DFT results

[r2SCAN+U] CsMnO2 [C2/c]: mean atomic volume = 23.6 Å3/atom
[r2SCAN meta-GGA] LiZnAs [P4/nmm]: mean atomic volume = 17.4 Å3/atom
[r2SCAN+rVV10] NaBa3GaAs2Te2 [P21/c]: mean atomic volume = 34.0 Å3/atom
[optB86b-vdW] stibnite Sb2S3 [Pnma]: mean atomic volume = 24.3 Å3/atom [experiment: volume = 24.37 Å³/atom (diffraction)]
[r2SCAN meta-GGA] NbMoNiAl [F-43m]: mean atomic volume = 14.7 Å3/atom
[r2SCAN meta-GGA] HfVCr [Imma]: mean atomic volume = 16.0 Å3/atom
[r2SCAN meta-GGA] CuAgSc2S3Te [Cm]: mean atomic volume = 24.4 Å3/atom
[r2SCAN0] MgGa2Se4 [Fd-3m]: mean atomic volume = 22.5 Å3/atom